La5ScAg6 (Immm) | r²SCAN | interband ε2 (3 eV): 7.9 | interband ε2 (5 eV): 4.8
BeCdS2 (No. 33) | r²SCAN | spontaneous polarisation: 64.5 μC/cm² | switching barrier upper bound: 194 meV/atom | polar well depth upper bound: 194 meV/atom | ideal switching field upper bound: 37.5 MV/cm | non-polar reference's energy above the crystal: 194 meV/atom
PdSe4V (No. 8) | r²SCAN+rVV10 | mean Bader charge (Pd): 0.24 e | mean Bader charge (V): 1.42 e | mean Bader charge (Se): -0.41 e
As8S3 (No. 155) | r²SCAN | density: 3.30 g/cm³ | cohesive energy: 2.96 eV/atom
NaMnGe2O6 (C2/c) | r²SCAN+U | gap slope with pressure: 44.0 meV/GPa | calculated gap slope with log volume: -3.88 eV | calculated least direct gap slope with log volume: -3.88 eV | log moment slope with log volume: 0.11 | hydrostatic bulk modulus: 88.2 GPa
O8P2PbTi (No. 15) | r²SCAN | strongest infrared line: 929 cm-1 | strongest infrared line's intensity: 3060 km/mol | total infrared intensity: 15744 km/mol | highest polar longitudinal frequency: 1166 cm-1
Au3Ba2MnSb4 (No. 115) | r²SCAN+rVV10 | calculated band gap with spin-orbit coupling: 0.00 eV
Br4HgPb2 (No. 12) | LDA (remark: doubtful: it includes the strain energy of another functional's geometry) | formation energy: -0.88 eV/atom
(11-20) Al2CoIrRu2Ti2 surface (No. 160), no spin | PBEsol | surface energy: 2.78 J/m2
Sr6GeO8 (Fm-3m) | r²SCAN | nearest neighbours (Ge–O): 2.00 Å | nearest neighbours (Sr–O): 2.50 Å
AlV5 (No. 65), on the lattice of Nb5Al | WC | calculated band gap: 0.00 eV
ε-niobium nitride | r²SCAN | volume: 10.9 Å³/atom [experiment: NbN (Fm-3m): volume 10.52 Å³/atom (diffraction)]
AgIn3Y (No. 107) | r²SCAN | colour CIELAB (L*): 83 | colour CIELAB (a*): -1 | colour CIELAB (b*): -1 | colour CIELAB (C*): 1
HfO6SnSr2 (No. 12) | r²SCAN | hole mass (harmonic mean over directions): 2.057 m_e
C18H14F4N2O2 (No. 2) | r²SCAN+rVV10 | elastic constant (C45): 5.0 GPa | elastic constant (C46): -10.9 GPa | elastic constant (C56): -7.9 GPa
alpha-ferric oxide (No. 167) | r²SCAN | formation energy: -1.70 eV/atom [experiment: formation enthalpy -196.5 kcal/mol (α, 298 K)]
AlGd2 (No. 62) | r²SCAN | mean Bader charge (Gd): 0.93 e | mean Bader charge (Al): -1.85 e
Pd8Pt4TaZr3 (No. 139) | PET-OMat-S (machine-learned potential) | lowest optical phonon at the zone centre (negative if imaginary): 86.93 cm⁻¹
(10-10) low-temperature phase manganese bismuth surface, Bi termination above 2 Mn | r²SCAN | moment within spheres of topmost atoms (Mn): 4.20 μB
FeSO4 (Pnma) | r²SCAN+U | formation energy: -1.64 eV/atom [experiment: FeSO4 (phase not stated): formation enthalpy -928.4 kJ/mol, or -1.604 eV/atom (298 K)]
Ba2InO6Pt (No. 225) | r²SCAN | absorption of a small sphere in water (400 to 700 nm): 4.4 μm²/μm³ | absorption of a small sphere in water (700 to 1350 nm): 2.2 μm²/μm³
Sc2Mg2Hf3 (Cmmm) | r²SCAN | electrons per atom (filled shells, Sc 3d): 1.9 | band centre from the Fermi level (filled shells, Sc 3d): -1.04 eV | electrons per atom (filled shells, Hf 5d): 3.1 | band centre from the Fermi level (filled shells, Hf 5d): -1.49 eV
P4/nmm LaSF(001) covered by I4/mmm SnF4(001) | r²SCAN+rVV10 | work of separation: 0.619 J/m² | shortest distance across: 2.54 Å | interface dipole: 0.265 eV
FeMn3Zn12 (No. 229) | PBEsol+DMFT | largest lasting moment of a d shell in the paramagnet: 2.204 μB | largest instantaneous moment of a d shell: 2.691 μB